compound	space group	case	method	remark	result	lab value
CsTlCo2Cl6	C2/c	-	r2SCAN+U+rVV10	-	AFM ordering temperature (T_N) 8.7 K; mean-field ordering temperature 40 K; paramagnetic Curie temperature θ_p -42 K; magnon bandwidth W 6.8 meV; maximum spin-wave velocity 3.6 km/s; minimum magnon velocity v_min 0.35 km/s	-
Mg2Ir2B	Immm	-	DFT (r2SCAN)	-	B_0 149 GPa	-
K2TlI3	Immm	-	r2SCAN+rVV10	-	energy separation between the two highest valence bands 0.76 eV	-
tantalum oxyphosphate	Cc	-	DFT (r2SCAN)	without LO-TO splitting	highest phonon wavenumber at q = 0 (without LO–TO splitting) 1171 cm-1	-
SrBr2·6H2O	P321	-	r2SCAN and r2SCAN+rVV10	-	ordinary refractive index 1.598; refractive index for light polarized along the c axis 1.551	refractive index = 1.557 (single crystal, at 589 nm, in the basal plane), refractive index = 1.535 (single crystal, at 589 nm, along c)
TiV3Te8	R-3m	spins parallel	rVV10	-	density of states N(E) averaged over approximately E_F ± 0.4 eV 0.712 states/eV per atom; spin polarization near the Fermi level 48.78 %; maximum local spin moment 1.309 Bohr magnetons	-
Ag3Mn(IO3)6	P-1	-	DFT (r2SCAN)	-	Ag 4d electron count per atom (filled states) 9.9; occupied Ag 4d band center relative to the valence band maximum -1.15 eV; Mn 3d electron count per atom (filled states) 4.9; occupied Mn 3d band center relative to the valence band maximum -2.93 eV; I 5p electron count per atom (filled states) 2.2; occupied I 5p band center relative to the valence band maximum -5.96 eV	-
CaCd2Sb2	P-3m1	-	DFT (LDA)	-	average volume per atom 26.7 Å³ per atom	volume = 28.44 Å³/atom (diffraction)
Mg2FeAsO6	R3	-	r2SCAN+U	-	net spin moment 0.00 μ_B/atom	-
C3HClS3	P21/c	-	hybrid DFT (HSE06)	-	computed band gap 3.02 eV	-
magnesium scandium sulfide thiospinel	-	-	DFT (r2SCAN)	-	optical dielectric constant calculated with r2SCAN 5.74	-
BaPt(AsO4)2	P-3	-	DFT (r2SCAN)	-	shortest As–O distance 1.66 Å; shortest Pt–O distance 1.99 Å; shortest Ba–O distance 2.92 Å	-
LiIn2VCl5	Cmc2_1	-	r2SCAN+U+rVV10	-	electron effective mass along a 0.24 m₀; electron effective mass along c 0.91 m₀	-
zinc orthostannate(001) surface	P4_122	a half layer of Zn termination above ZnSnO4	DFT (r2SCAN)	-	surface energy γ 1.22 J/m2	-
zincblende cadmium sulphide	-	uniaxial strain ε = -1% along [001]	DFT (PBEsol)	-	average volume per atom 24.7 Å³ per atom	unstrained CdS (F-43m): volume = 24.81 Å³/atom (diffraction)
Ba2Sn7	R-3m	-	DFT (r2SCAN)	-	absorption cross section per unit volume of a small sphere in water from 400 to 700 nm 14 μm²/μm³; absorption cross section per unit volume of a small sphere in water from 700 to 1350 nm 2.7 μm²/μm³	-
Cr6O11	P-1	-	hybrid DFT (HSE06)	-	ΔE_f -2.00 eV atom⁻¹	-
MnMoN2	Pbcm	-	DFT (r2SCAN)	-	stiffness matrix element C11 501 GPa; stiffness matrix element C12 158 GPa; stiffness matrix element C13 100 GPa; stiffness matrix element C22 504 GPa; stiffness matrix element C23 101 GPa; stiffness matrix element C33 544 GPa	-
RbLi2Be2F7	P2_1/c	-	DFT (r2SCAN)	-	electron effective mass m* 0.63 m₀	-
C12H16AgBF4N4O2	P-4	-	r2SCAN+rVV10	-	average on-site harmonic force constant for silver 52 N/m; average on-site harmonic force constant for boron 595 N/m; average on-site harmonic force constant for carbon 840 N/m; average on-site harmonic force constant for oxygen 458 N/m; average on-site harmonic force constant for nitrogen 681 N/m; average on-site harmonic force constant for hydrogen 226 N/m	-
Fe4IrGa	P4/mmm	-	DFT (r2SCAN)	-	Fe 3d electron count per atom (filled states) 6.7; occupied Fe 3d band centre relative to E_F -2.87 eV; Ir 5d electron count per atom (filled states) 8.1; occupied Ir 5d band centre relative to E_F -3.37 eV; Ga 4s electron count per atom (filled states) 1.2; occupied Ga 4s band centre relative to E_F -7.69 eV	-
Mn3InSb5	P6/mmm	-	DFT (r2SCAN)	-	size of the spin moment per manganese atom with spin-orbit interaction included 3.27 Bohr magnetons	-
Cr4Al11	P-1	-	SOGGA	doubtful: the cell's symmetry or starting geometry may have kept it from a lower structure	density of states N(E) averaged over approximately E_F ± 0.4 eV 0.575 states/eV per atom; spin polarization near the Fermi level -12.15 %; maximum local spin moment 1.363 Bohr magnetons	-
zinc metatitanate	P-1	-	DFT (r2SCAN)	-	G 26.3 GPa; E-modulus 69.6 GPa; Poisson's ratio σ 0.32; theoretical density 3.80 g cm⁻³; K 57.1 GPa; A^U 2.6	ZnTiO3 (R-3): density = 5.16 g/cm³
Sn2GeS4	P2_1/c	-	r2SCAN+rVV10	-	hole effective mass m_h* at 12° from [100] 1.1 m₀; hole effective mass at 12 degrees from the direction perpendicular to the ab plane 1.5 m₀; b-axis hole effective mass 2.7 m₀	-
Sr2InSbSe5	Cmc21	-	r2SCAN+rVV10	has imaginary modes; without LO-TO splitting	highest phonon wavenumber at q = 0 (without LO–TO splitting) 248 cm-1	-
VMnCo4Ga2	R-3m	+1.5% biaxial strain in the (0001) plane	DFT (r2SCAN)	-	net spin moment 0.83 μ_B/atom	-
Hf2CuGe2	C2/m	-	DFT (r2SCAN)	-	absorption cross section per unit volume of a small sphere in water from 400 to 700 nm 12 μm²/μm³; absorption cross section per unit volume of a small sphere in water from 700 to 1350 nm 5.1 μm²/μm³	-
Fe2Pd8Sb	C2/m	-	DFT (r2SCAN)	-	average volume per atom 15.1 Å³ per atom	-
TiSi2 on AlN(000-1)	-	-	DFT (r2SCAN)	-	interfacial energy per unit area (γ_int) 2.45 J/m2	-
C12H16CuN4O4	P2_1/c	-	r2SCAN+rVV10	-	stiffness matrix element C44 8.1 GPa; stiffness matrix element C55 5.6 GPa; stiffness matrix element C66 3.7 GPa; stiffness matrix element C15 3.1 GPa; stiffness matrix element C25 -0.2 GPa; stiffness matrix element C35 7.2 GPa	-
bismuth chromite	R3m	-	r2SCAN+U	-	hole effective mass in the ab plane 2.7 m₀; c-axis hole effective mass 3.9 m₀	-